DFT results

TiMn2Ga5 [I4/mmm], (100) surface, 3.8 Å film
functional: HISS
magnetic moment: 1.16 μB/atom

monoclinic TlBa2PaO6 [C2/m]
functional: r2SCAN
distance to the next valence band: 0.09 eV

rhombohedral K4Y3ScS8 [R-3m]
functional: r2SCAN+rVV10
formation energy: -2.16 eV/atom

TlInS2-III
functional: r2SCAN shifted to the HSE06 gap
refractive index at long wavelengths: 2.93
electronic permittivity: 8.59
refractive index at 589 nm: 3.38
birefringence at long wavelengths: 0.286
birefringence at 589 nm: 0.557
onset of direct absorption at 1 per μm: 2.03 eV
experiment: TlInS2 (C2/c): refractive index 2.56 (in the basal plane, 300 K, Wemple-DiDomenico fit to the index from reflection and transmission), electronic permittivity 6.55 (in the basal plane, 300 K, Wemple-DiDomenico fit to the visible and near-infrared index)

F-43m ZnS(110) on R-3m NaInS2(10-14)
functional: r2SCAN+rVV10
work of separation: 0.585 J/m²
shortest distance across: 2.45 Å
interface dipole: 1.43 eV

Zr5CoPt2 [Pbam]
functional: r2SCAN
colour CIELAB (L*): 78
colour CIELAB (a*): 0.00
colour CIELAB (b*): 3
colour CIELAB (C*): 3

orthorhombic GaTaO4 [Pnc2], nickel at the gallium position (NiGa)
functional: r2SCAN, against HSE06's band edges
defect's donor level, below the conduction-band bottom: 3.57 eV
defect's acceptor level, above the valence-band top: 1.66 eV
defect's deepest level, from the nearer band edge: 1.66 eV

orthorhombic KAuS [Cmcm]
functional: r2SCAN+rVV10
gap slope with pressure: -14.4 meV/GPa
computed gap slope with log volume: 0.30 eV
computed least direct gap slope with log volume: -0.37 eV
hydrostatic bulk modulus: 21.0 GPa